Volume: calculated and measured

UPtGe (Imm2). Calculations give 18.73 Å³/atom with PBEsol, 20.05 Å³/atom with r2SCAN and 19.57 Å³/atom with PET-OMat-S (machine-learned potential). Experiment gives 19.36 Å³/atom (diffraction).

BaTb2NiO5 (Immm). Calculations give 13.82 Å³/atom with r²SCAN+U, 13.73 Å³/atom with r2SCAN and 13.58 Å³/atom with r²SCAN+rVV10. Experiment gives 13.90 Å³/atom (diffraction).

BaSi2 (Pnma). Calculations give 28.04 Å³/atom with PBEsol and 29.38 Å³/atom with PET-MAD-S 1.6 (machine-learned potential). Experiment gives 29.03 Å³/atom (diffraction).

Mn4SiO4(TeO3)Cl2 (P21/m). Calculations give 14.64 Å³/atom with r²SCAN+U+rVV10. Measurements give 14.83 Å³/atom (293 K, diffraction).

Ca2B5O9Cl·H2O (Cc). Calculations give 10.2 Å³/atom with r2SCAN. Measurements give 10.22 Å³/atom (diffraction).

CsCl-type IrGa. Calculations give 14.31 Å³/atom with PBE, 13.53 Å³/atom with LDA, 13.79 Å³/atom with PBEsol, 14.4 Å³/atom with SevenNet-0 (machine-learned potential) and 13.87 Å³/atom with r2SCAN. In the lab it is 13.55 Å³/atom (diffraction).

C4H7NO2S (P212121). Calculations give 8.85 Å³/atom with r²SCAN+rVV10. Measurements give 9.34 Å³/atom (293 K, diffraction).

Li6BeZrF12 (I41/amd). Calculations give 9.84 Å³/atom with r2SCAN. Measurements give 10.05 Å³/atom (diffraction).

Nb5Pd4As4 (I4/m). Calculations give 16.02 Å³/atom with MACE-MPA-0 (machine-learned potential), 16.18 Å³/atom with r2SCAN and 15.8 Å³/atom with PBEsol. In the lab it is 15.89 Å³/atom (diffraction).

TlAlF4 (I4/mcm). Calculations give 12.89 Å³/atom with LDA, 14.66 Å³/atom with PBE, 14.27 Å³/atom with HSE06, 13.68 Å³/atom with PET-MAD-S 1.6 (machine-learned potential) and 13.74 Å³/atom with r2SCAN. Measurements give 14.11 Å³/atom (diffraction).

C10H6O2S2 (P21/c). Calculations give 11.05 Å³/atom with r²SCAN+rVV10. In the lab it is 11.78 Å³/atom (173 K, diffraction).

CsCrAs2O7 (P21/c). Calculations give 15.24 Å³/atom with r²SCAN+U. Measurements give 15.05 Å³/atom (293 K, diffraction).